Simulation summary

formula & symmetry & case & experiment & method & remark & result \\
\hline
LiMgBN2 & I-4m2 & - & - & PBEsol & - & energy of formation -0.95 eV/atom \\
C$_{4}$H$_{7}$ClN$_{2}$Na$_{2}$O$_{4}$S & #74 & electron transport & - & r²SCAN + SOC & - & Seebeck coefficient at 900 K (doping 1e+18 per cm³) -715 μV/K; Seebeck coefficient at 900 K (doping 1e+19 per cm³) -516 μV/K; Seebeck coefficient at 900 K (doping 1e+20 per cm³) -318 μV/K; Seebeck coefficient at 900 K (doping 1e+21 per cm³) -118 μV/K \\
CuAu$_{6}$Ge & #139 & - & - & r2SCAN & - & colour CIELAB (L*) 84; colour CIELAB (a*) 0.00; colour CIELAB (b*) 8; colour CIELAB (C*) 8 \\
Sb$_{2}$O$_{3}$ & #56 & electron transport & - & HSE06 + SOC & - & highest power factor over relaxation time (with a coefficient of at least 100 microvolt per K, 300 K) 5.4 ×10¹⁰ W/(m K² s) \\
Na2TlInCl4 & Imma & on the lattice of Na2TlInBr4 & - & HSE06 & - & calculated band gap 3.67 eV \\
sigma-Ta$_{2}$Al & - & neutral vacancy on the aluminum sublattice, site 2a at 0 0 0, Al-rich & - & r2SCAN & - & unrelaxed formation energy 3.67 eV; change of net moment 0.0 μB \\
CaPbMgO$_{4}$ & #74 & - & - & r2SCAN & - & energy of formation -2.19 eV/atom \\
NaPuO3 & Pnma & - & - & r2SCAN & - & hole mass (along c) 1.8 m_e; hole mass (along a) 2.4 m_e; hole mass (along b) 4.9 m_e \\
NiSi/AlN(000$\bar{1}$) Schottky contact & - & - & - & r²SCAN with HSE06 band edges & this method failed its lab check & electron barrier 2.29 eV; hole barrier 3.32 eV \\
LaZrCo$_{2}$Si$_{2}$ & #164 & - & - & r2SCAN & - & energy of formation -0.66 eV/atom \\
Mn$_{2}$NiO$_{8}$ & #147 & - & - & r2SCAN & - & mean electron mass 1.70 m_e \\
BaVC & #129 & - & - & r2SCAN & - & density 4.20 g/cm³; energy above competing phases 108 meV/atom; cohesive energy 5.08 eV/atom; states at Fermi level 0.34 per eV per atom \\
K$_{2}$(N$_{3}$)I & #127 & - & - & r2SCAN & - & mean Bader basin volume (K) 21.5 Å³; mean Bader basin volume (N) 15.1 Å³; mean Bader basin volume (I) 54.0 Å³ \\
K$_{2}$AmCl$_{8}$ & #12 & - & - & r²SCAN+rVV10 & - & electron mass (along b) 30 m_e \\
Ti$_{3}$TaGe$_{2}$C$_{2}$ & #156 & - & - & r2SCAN & - & field gradient Vzz (Ta) 2.91 ×10²¹ V/m²; field gradient's asymmetry (Ta) 0.00; quadrupole coupling size (Ta) 223 MHz; highest NQR line (Ta) 47.8 MHz \\
Zr5Si2Sb & I4/mcm & - & - & r2SCAN & - & states at the Fermi level 0.81 per eV per atom \\
Cmcm YSi(111) on P-4m2 HgCdTe2(100) [zincblende (110)] & - & - & - & r²SCAN+rVV10 & - & shortest distance across 2.49 Å; interface dipole -0.66 eV \\
Cu$_{5}$Ge & #155 & - & - & r2SCAN & - & bulk modulus 151 GPa \\
MgBeSe2 & I-42d & Ge on Se's site & - & r²SCAN, against HSE06's band edges & - & defect's donor level, below the conduction-band bottom 2.57 eV; defect's acceptor level, above the valence-band top 2.10 eV; defect's deepest level, from the nearer band edge 1.55 eV \\
Ag2AsS3 & Imm2 & - & - & HSEsol & doubtful: it relaxed to a cell whose proportions differ from the given one's by over 8% & volume 22.0 Å³/atom \\
NbCuP$_{2}$ & #62 & - & - & r2SCAN & - & mean Bader charge (Nb) 1.41 e; mean Bader charge (Cu) 0.25 e; mean Bader charge (P) -0.83 e \\
YbCu$_{2}$Si$_{2}$ & #139 & - & bulk modulus 168 GPa & r2SCAN & - & shear modulus 68.3 GPa; Young's modulus 170 GPa; Poisson ratio 0.24; density 7.63 g/cm³; hydrostatic bulk modulus 110 GPa; universal anisotropy index 0.19 \\
Ba$_{2}$CuZn$_{6}$Al & #166 & - & - & r2SCAN & - & electrons per atom (filled shells, Al 3p) 3.6; band centre from the Fermi level (filled shells, Al 3p) -2.36 eV \\
ZrNi$_{2}$Au & #119 & - & - & r2SCAN & - & width of hyperbolic range 0.06 eV; mean interband ε2 from 800 to 2500 nm 13 \\
WSeS & #164 & - & - & r²SCAN+D4 & - & volume 19.5 Å³/atom \\
KNa$_{3}$WO$_{5}$ & #12 & hole transport & - & HSE06 + SOC & The holes are so heavy that they may hop rather than move in bands, which the calculation assumes & Seebeck coefficient at 900 K (doping 1e+18 per cm³) 848 μV/K; Seebeck coefficient at 900 K (doping 1e+19 per cm³) 649 μV/K; Seebeck coefficient at 900 K (doping 1e+20 per cm³) 451 μV/K; Seebeck coefficient at 900 K (doping 1e+21 per cm³) 253 μV/K \\
Y2Se3 & Fddd & As on Se's site, site 32h at 0.12 0.37 0.21 & - & HSE06 & - & transition level above valence band (+3/+1) 0.28 eV; transition level below conduction band (+3/+1) 1.79 eV; transition level above valence band (+1/0) 0.62 eV; transition level below conduction band (+1/0) 1.46 eV; transition level above valence band (0/-1) 0.88 eV; transition level below conduction band (0/-1) 1.20 eV \\
Ni$_{25}$Bi$_{15}$S$_{16}$ & #6 & - & - & r²SCAN+rVV10 & - & volume 18.0 Å³/atom \\
BaZnTi2N4 & Pc & - & - & r²SCAN+rVV10 & - & density 5.39 g/cm³; energy above competing phases 1 meV/atom; cohesive energy 5.47 eV/atom \\
Sr$_{2}$Pt$_{3}$InGe$_{4}$ & #115 & - & - & r2SCAN & - & states at Fermi level with spin-orbit coupling 0.37 per eV per atom \\
Ac3AlVS7 & P63 & - & - & r2SCAN & - & electrons per atom (filled shells, Al 3p) 1.6; electrons per atom (filled shells, Ac 6d) 1.7; electrons per atom (filled shells, Ac 5f) 0.4; band centre from the valence band top (filled shells, Ac 5f) -2.86 eV; electrons per atom (filled shells, V 3d) 3.8; band centre from the valence band top (filled shells, V 3d) -1.13 eV \\
TiSi$_{3}$C$_{4}$ & #156 & - & - & PET-OMAD-S (machine-learned potential) & - & bulk modulus 195 GPa \\